Q: What does optB88-vdW give for the (10-10) surface of IrTe2 in P-3m1 (10.2 Å film)?
A: The mean density of states in a window of roughly ±0.2 eV centred on EF is 0.583 states/eV per atom.

Q: What does rev-vdW-DF2 give for WN in P63mc?
A: The mean density of states in a window of roughly ±0.2 eV centred on EF is 0.677 states/eV per atom, the mean Fermi velocity ⟨vF⟩ is 4.014 10⁵ m/s, the Voigt–Reuss–Hill shear modulus is 74.92 GPa, the Young's modulus (Voigt–Reuss–Hill average) is 207.9 GPa, the C11 is 367.4 GPa and the C12 is 247.3 GPa.
As measured, WN (phase not stated) has a Young's modulus of 390 GPa (single crystal).

Q: What does GGA-PBEsol give for Hf2TaC2N in P-3m1?
A: The mean density of states in a window of roughly ±0.2 eV centred on EF is 0.247 states/eV per atom, the Voigt–Reuss–Hill shear modulus is 202.3 GPa, the Young's modulus (Voigt–Reuss–Hill average) is 491.9 GPa, the C11 is 543.9 GPa, the C12 is 139.6 GPa and the C13 is 177.9 GPa.

Q: What does LDA give for InTi₂ in No. 139?
A: The mean density of states in a window of roughly ±0.2 eV centred on EF is 1.136 states/eV per atom and the mean Fermi velocity ⟨vF⟩ is 2.607 10⁵ m/s.

Q: What does GGA-PBEsol give for a two-dimensional structure of MnS₂ (remark: not the ground state)?
A: The mean density of states in a window of roughly ±0.2 eV centred on EF is 0.359 states/eV per atom, the spin polarisation in the vicinity of the Fermi level is -24.65 % and the highest spin magnetic moment among all atomic sites is 2.724 μ_B.

Task: estimate the LDA result for IrO₂ in No. 136 (pressure: 9 GPa).
Answer: mean density of states in a window of roughly ±0.2 eV centred on EF 0.435 states/eV per atom

Q: What does PBE+D3(BJ) give for the Sn₂CuAu(010) surface in No. 44 (15.7-Å-thick slab)?
A: The mean density of states in a window of roughly ±0.2 eV centred on EF is 0.488 states/eV per atom.

Task: estimate the r²SCAN result for MoW₂Ta in No. 216.
Answer: mean density of states in a window of roughly ±0.2 eV centred on EF 0.401 states/eV per atom, mean Fermi velocity ⟨vF⟩ 7.593 10⁵ m/s, orientationally averaged unscreened plasma frequency 7.125 eV and ρ0λ averaged over transport directions 8.933 10⁻¹⁶ Ω m²

Task: estimate the GGA-PBE result for W (biaxially strained by +2% in the (111) plane).
Answer: mean density of states in a window of roughly ±0.2 eV centred on EF 0.452 states/eV per atom, mean Fermi velocity ⟨vF⟩ 7.952 10⁵ m/s, orientationally averaged unscreened plasma frequency 7.543 eV, intraband plasma energy for polarisation parallel to the basal plane 7.482 eV, intraband plasma frequency ωp (E ∥ c) 7.664 eV and ρ0λ averaged over transport directions 8.407 10⁻¹⁶ Ω m²
When W (Im-3m) is measured, the product of resistivity and mean free path is 10.1 10⁻¹⁶ Ω m² (film, by Fuchs' model, Fuchs-Sondheimer fit of resistivity against thickness). When unstrained W (Im-3m) is measured, the plasma energy is 6.4 eV and the plasma energy is 6.2 eV (295 K, Drude fit).

Task: estimate the GGA-PBEsol result for Heusler YAu2In in Fm-3m.
Answer: mean density of states in a window of roughly ±0.2 eV centred on EF 0.412 states/eV per atom, mean Fermi velocity ⟨vF⟩ 8.357 10⁵ m/s, Voigt–Reuss–Hill shear modulus 26.56 GPa, Young's modulus (Voigt–Reuss–Hill average) 73.56 GPa, C11 126.1 GPa and C12 96.82 GPa

Q: What does LDA give for NiB in No. 62?
A: The mean density of states in a window of roughly ±0.2 eV centred on EF is 0.389 states/eV per atom.

Task: estimate the vdW-DF-cx result for Cu.
Answer: mean density of states in a window of roughly ±0.2 eV centred on EF 0.287 states/eV per atom, mean Fermi velocity ⟨vF⟩ 11.34 10⁵ m/s, orientationally averaged unscreened plasma frequency 9.259 eV and ρ0λ averaged over transport directions 6.546 10⁻¹⁶ Ω m²
Experimentally, it has a plasma energy of 9 eV (approximate, Drude plasma energy).